{"compound": "monoclinic Y4Te3S4", "space_group": "C2/m, No. 12", "method": "MACE-MPA-0 (machine-learned potential)", "volume [Å³ per atom]": 28.0}
{"compound": "Fddd TiSi2(001)/Im-3m Fe(110) stack", "method": "r²SCAN+rVV10", "work of separation [J/m²]": 4.70, "shortest distance across [Å]": 2.37, "contact potential [eV]": -1.29}
{"compound": "Ba6Sb2PSe", "space_group": "P21/c", "method": "r²SCAN+rVV10", "field gradient Vzz (Se) [×10²¹ V/m²]": -3.45, "field gradient's asymmetry (Se)": 0.91}
{"compound": "Sr2Bi2O5", "space_group": "Pnma", "system": "at 300 K", "method": "DFT-r2SCAN", "median free path (heat carriers) [nm]": 45, "median speed (heat carriers) [km/s]": 1.8, "median lifetime (heat carriers) [ps]": 23}
{"compound": "Ti4SeS", "space_group": "P-6m2", "system": "on the lattice of Hf4SeS", "method": "DFT-PBEsol", "remark": "doubtful: the average over energy may be far from the value at the Fermi level itself, and can even change the other way", "density of states within about 0.2 eV of the Fermi level [states/eV per atom]": 0.939}
{"compound": "SmTiO3", "space_group": "Pnma", "method": "r²SCAN+U", "remark": "4f levels left out", "energy above hull [meV/atom]": 0.0, "density [g/cm³]": 6.79, "net moment without 4f moments [μB per formula unit]": 1}
{"compound": "monoclinic Ba3RuO6", "space_group": "P2_1/c, No. 14", "method": "r²SCAN+rVV10", "volume [Å³ per atom]": 16.4}
{"compound": "orthorhombic Gd2ZrO5", "space_group": "Cmcm, No. 63", "method": "DFT-r2SCAN", "thermal pressure at 300 K (a) [MPa/K]": 1.9, "thermal pressure at 300 K (b) [MPa/K]": 1.6, "thermal pressure at 300 K (c) [MPa/K]": 1.9}
{"compound": "orthorhombic CdP2 (cadmium diphosphide)", "space_group": "Pna2_1, No. 33", "system": "(001) biaxial strain, ε = +2.4%", "method": "DFT-HSE06", "lowest optical phonon at the zone centre (negative if imaginary) [cm⁻¹]": 59.46}
{"compound": "orthorhombic K2PdS2", "space_group": "Cmc2_1, No. 36", "system": "(010) surface, 5.7 Å thick", "method": "DFT (LDA)", "surface electron affinity [eV]": 2.09}
{"compound": "Ba2Sn2Bi", "space_group": "Cmmm", "method": "r²SCAN+rVV10", "unscreened plasma energy of free electrons [eV]": 3.00, "least unscreened plasma energy over polarisations [eV]": 2.48, "lowest plasmon [eV]": 10.31, "sunlight absorbed by an opaque piece [%]": 54, "daylight through a 10 nm film [%]": 29, "width of hyperbolic range [eV]": 0.00}
{"compound": "orthorhombic La3B2N4", "space_group": "Immm, No. 71", "system": "(100) surface, 7.2 Å thick", "method": "DFT-r2SCAN", "surface energy [J/m²]": 1.39}
{"compound": "hcp magnesium", "space_group": "P6_3/mmc, No. 194", "method": "DFT-r2SCAN", "plasma energy (a) [eV]": 7.2, "plasma energy (c) [eV]": 7.8}
{"compound": "trigonal BaCaMgP2", "space_group": "P3m1, No. 156", "method": "DFT-HSE06", "theoretical least direct gap [eV]": 2.31, "theoretical band gap with spin-orbit coupling [eV]": 2.09, "density [g/cm³]": 3.13, "energy above competing phases [meV/atom]": 58}
{"compound": "orthorhombic Li2MnS2", "space_group": "Ibam, No. 72", "method": "DFT-r2SCAN", "quadrupole coupling size (Mn) [MHz]": 32.8, "highest NQR line (Mn) [MHz]": 9.80, "field gradient Vzz (S) [×10²¹ V/m²]": -3.11, "field gradient's asymmetry (S)": 0.34, "quadrupole coupling size (S) [MHz]": 5.22, "highest NQR line (S) [MHz]": 2.66}
{"compound": "hexagonal SrHfSi3O9", "space_group": "P-6c2, No. 188", "system": "Gd_Sr defect", "method": "r²SCAN with HSE06 band edges", "emission width at 300 K (hole capture at charge 0) [eV]": 0.63}
{"compound": "monoclinic CaMg2Br6", "space_group": "C2/m, No. 12", "method": "r²SCAN+rVV10", "hole mass (at 18° from [10−1]) [m_e]": 0.57, "hole mass (along b) [m_e]": 3.9, "hole mass (at 23° from [101]) [m_e]": 4.2}
{"compound": "NiAs-type rhodium monotelluride", "system": "(10-10) surface, terminated by Te over 2 Rh", "method": "DFT-r2SCAN", "tensile surface stress averaged over directions [N/m]": 1.2}
{"compound": "monoclinic C7H5FO2 (fluorobenzoic acid)", "space_group": "P2_1/c, No. 14", "method": "r²SCAN+rVV10", "electrons per atom (filled shells, F 2p)": 5.3, "band centre from the valence band top (filled shells, F 2p) [eV]": -5.61}
{"compound": "tetragonal BiGa2S4", "space_group": "P4/nnc, No. 126", "method": "HSEsol", "electronic permittivity": 6.42, "lowest optical vibration at Γ [cm⁻¹]": 33, "highest vibration at Γ, with the longitudinal shift [cm⁻¹]": 411}
{"compound": "cubic LiHfRhSn", "space_group": "F-43m, No. 216", "method": "r²SCAN + SOC", "valence spin splitting [meV]": 84, "conduction spin splitting [meV]": 6, "conduction spin splitting coefficient α [eV Å]": 0.11}
{"compound": "orthorhombic Li3AuS2", "space_group": "Ibam, No. 72", "method": "DFT-r2SCAN", "volume [Å³ per atom]": 17.1, "experiment": "volume 17.04 Å³/atom (153 K, diffraction)"}
{"compound": "trigonal Pb3P6O6N8", "space_group": "P-3, No. 147", "method": "DFT-r2SCAN", "electron mass (in the ab plane) [m_e]": 0.78, "electron mass (along c) [m_e]": 0.60}
{"compound": "cubic antiperovskite Na3OCl", "system": "F_O defect, defect formation energy minimized over growth conditions", "method": "r²SCAN with HSE06 band edges", "remark": "further charges may be stable", "formation energy with Fermi level at valence band top (charge +1) [eV]": -2.47, "formation energy with Fermi level at valence band top (charge 0) [eV]": 1.09}
{"compound": "orthorhombic Ni5Al3Ge2", "space_group": "Cmcm, No. 63", "method": "DFT-r2SCAN", "electrons per atom (filled shells, Ge 4p)": 3.0, "band centre from the Fermi level (filled shells, Ge 4p) [eV]": -4.36}
{"compound": "rhombohedral BaSnF6 (barium hexafluorostannate)", "space_group": "R-3, No. 148", "system": "V_F defect", "method": "r²SCAN with HSE06 band edges", "unpaired electrons (charge +1)": 0.00, "unpaired electrons (charge 0)": 1, "unpaired electrons (charge -1)": 0.00}
{"compound": "monoclinic Ba5Zn2(BO3)4F2", "space_group": "C2/c, No. 15", "method": "DFT-r2SCAN", "bulk over shear modulus": 2.60, "longitudinal sound speed [km/s]": 4.59, "transverse sound speed [km/s]": 2.31, "mean sound speed [km/s]": 2.59, "Debye temperature [K]": 317, "minimum lattice thermal conductivity [W/(m K)]": 0.86}
{"compound": "cubic MnNiPtCu", "space_group": "F-43m, No. 216", "method": "DFT-r2SCAN", "formation energy [eV per atom]": -0.27}
{"compound": "monoclinic FrKMnCl4", "space_group": "P2_1/m, No. 11", "method": "r²SCAN + SOC", "magnetic anisotropy constant [MJ/m³]": 0.011}
{"compound": "cubic diamond (carbon)", "system": "nearest-neighbor N_C–C_i pair", "method": "DFT-r2SCAN", "binding energy (positive if they attract) (N_C(+1) + C_i(0) → N_C–C_i(+1)) [eV]": 2.78, "binding energy (positive if they attract) (N_C(0) + C_i(0) → N_C–C_i(0)) [eV]": 5.35, "binding energy (positive if they attract) (N_C(0) + C_i(-1) → N_C–C_i(-1)) [eV]": 5.52}
{"compound": "trigonal Ba2SrSi6O12N2", "space_group": "P-3, No. 147", "system": "temp. 300 K", "method": "DFT-r2SCAN", "median free path (heat carriers) [nm]": 15, "median speed (heat carriers) [km/s]": 2.5, "median lifetime (heat carriers) [ps]": 6.4}
{"compound": "orthorhombic EuIrIn4", "space_group": "Cmcm, No. 63", "method": "DFT-r2SCAN", "remark": "metallic, and in good metals electrons carry most of the heat", "bulk over shear modulus": 2.20, "longitudinal sound speed [km/s]": 3.42, "transverse sound speed [km/s]": 1.82, "mean sound speed [km/s]": 2.04, "Debye temperature [K]": 211, "minimum lattice thermal conductivity [W/(m K)]": 0.48}